## CaRu2Ga5 (C2/m)
r2SCAN results
remark: doubtful
lattice constant b: 7.826 Å

## krausite (KFe(SO4)2·H2O)
r2SCAN+U results
rms displacement at 298 K (H, a): 0.246 Å
rms displacement at 298 K (H, b): 0.261 Å
rms displacement at 298 K (H, c): 0.196 Å
rms displacement at 298 K (S, a): 0.099 Å
rms displacement at 298 K (S, b): 0.084 Å
rms displacement at 298 K (S, c): 0.114 Å

## InAl5 (P4/mmm), (110) surface, 4.2 Å film
PBEsol results
surface energy: 0.94 J/m2

## C15H17Cl2NO2 (P-1)
HSE06 results
calculated least direct gap: 3.53 eV
calculated band gap with spin-orbit coupling: 3.51 eV

## NaNb3O8 (Pmmn)
r2SCAN results
bulk over shear modulus: 2.69
longitudinal sound speed: 4.92 km/s
transverse sound speed: 2.45 km/s
mean sound speed: 2.75 km/s
Debye temperature: 338 K
minimum lattice thermal conductivity: 0.93 W/(m K)

## Ca6CuIn3 (P2_1/m)
r2SCAN results
plasma frequency: 1.59 eV
rms Fermi velocity: 2.73 ×10⁵ m/s
resistivity times mean free path: 56.9 ×10⁻¹⁶ Ω m²
lowest plasma frequency: 1.15 eV
highest plasma frequency: 2.18 eV
resistivity times mean free path along best axis: 32.3 ×10⁻¹⁶ Ω m²

## BaNi5Sn2 (Immm)
r2SCAN results
resistivity times mean free path along worst axis: 17.4 ×10⁻¹⁶ Ω m²
spin polarisation of current: 1 %

## MnRhSnO6 (P4_2nm)
r2SCAN+U shifted to the HSE06 gap results
calculated onset above band gap: 0.06 eV
onset of direct absorption at 10 per μm: 1.70 eV
direct absorption at 589 nm: 14 per μm
efficiency of an ideal solar cell 0.5 μm thick by direct absorption: 28.8 %

## K2MgNbTe4 (I-42m)
r2SCAN results
largest atomic moment: 0.77 μB
magnetisation: 0.04 T
size of the spin polarisation at Fermi level: 100 %
lead of parallel spins over the best other order: 7.6 meV per magnetic atom

## WNiPt (Imm2)
r2SCAN results
resistivity times mean free path along worst axis: 21.6 ×10⁻¹⁶ Ω m²

## MgMnB2O5 (P-1), at 600 K
r2SCAN+U results
lattice thermal conductivity (a): 3.2 W/(m K)
lattice thermal conductivity (b): 2.8 W/(m K)
lattice thermal conductivity (c): 2.6 W/(m K)

## Ca3Te2 (R-3m)
r2SCAN+rVV10 results
bulk modulus: 31 GPa

## La2Au4Al3 (Cmce)
r2SCAN results
electrons per atom (filled shells, Al 3p): 2.3
band centre from the Fermi level (filled shells, Al 3p): -3.26 eV

## LaC2 on GaN(000-1)
r2SCAN results
interface energy: 0.21 J/m²

## ZrSn2Se4 (Pbam)
r2SCAN results
volume: 30.3 Å³/atom

## rhombohedral HoOF, at 300 K
r2SCAN results
lattice thermal conductivity: 6.7 W/(m K)
isotopically pure lattice thermal conductivity: 6.7 W/(m K)
lattice thermal conductivity in 100 nm grains: 4.7 W/(m K)
lattice thermal diffusivity: 2.5 mm²/s
isochoric heat capacity: 2.69 MJ/(m³ K)
heat capacity weighted anharmonic linewidth percent of frequency: 2.9

## Tl3GaF6 (Fm-3m)
HSE06 results
calculated band gap: 4.13 eV

## Rb2AgHgF6 (Fm-3m)
r2SCAN results
sizes of spin moments (with spin-orbit coupling, Ag): 0.36 μB

## ZrVZn4 (F-43m)
r2SCAN results
net magnetic moment: 0.47 μB/atom

## Fm-3m HfC (100) grown on P6_3/mmc Zr (0001)
r2SCAN+rVV10 results
work of separation: 3.07 J/m²
shortest distance across: 2.29 Å
contact potential: -0.163 eV

## Cu5Sn (C2/m)
r2SCAN results
remark: metallic, and in good metals electrons carry most of the heat
bulk over shear modulus: 3.68
longitudinal sound speed: 4.50 km/s
transverse sound speed: 2.01 km/s
mean sound speed: 2.27 km/s
Debye temperature: 286 K
minimum lattice thermal conductivity: 0.85 W/(m K)

## ZrCl3 (P6_3/mcm)
optB88-vdW results
volume: 26.4 Å³/atom
experiment: ZrCl3 (C2/m): volume 40.84 Å³/atom (diffraction)

## CoO(SO4) (C2/c)
r2SCAN+U results
mean spins with what they induce (Co): 2.8 μB

## Y3Pd2 (R-3), Sc substituting for Y (10-fold site), 1 in 18
HSE06 results
density of states within about 0.4 eV of the Fermi level: 0.800 states/eV per atom

## Cd2Ge2AsP3 (C2)
r2SCAN results
remark: signs depend on the cell's orientation
piezoelectric stress coefficient (e14): -0.10 C/m²
piezoelectric stress coefficient (e16): 0.00 C/m²
piezoelectric stress coefficient (e21): -0.08 C/m²
piezoelectric stress coefficient (e22): 0.00 C/m²
piezoelectric stress coefficient (e23): 0.13 C/m²
piezoelectric stress coefficient (e25): 0.04 C/m²

## SrLa2Si2 (P4/mbm)
r2SCAN results
wavelength (dip in reflectance): 740 nm
reflectance (dip in reflectance): 47 %

## Zr3AlC2 MAX phase
r2SCAN results
shear modulus: 113 GPa
Young's modulus: 272 GPa
Poisson ratio: 0.20
density: 5.61 g/cm³
hydrostatic bulk modulus: 150 GPa
universal anisotropy index: 0.05
experiment: density 5.77 g/cm³ (theoretical density from lattice parameters)

## KAs2 (C2/m)
PBEsol results
calculated widest gap near the Fermi level: 0.357 eV
calculated gap between filled and empty levels: 0.357 eV

## hydrodresserite (BaAl2(CO3)2(OH)4·3H2O)
r2SCAN+rVV10 results
mean Bader charge (Ba): 1.69 e
mean Bader charge (Al): 2.60 e
mean Bader charge (H): 0.63 e
mean Bader charge (C): 2.37 e
mean Bader charge (O): -1.38 e

## sulvanite Cu3NbS4 (P-43m)
BLYP results
formation energy: -0.69 eV/atom

## Ca6BiS2ClF10 (I4mm)
HSE06 results
calculated band gap: 1.28 eV

## C14 NbMn2
r2SCAN results
net magnetic moment: 0.00 μB/atom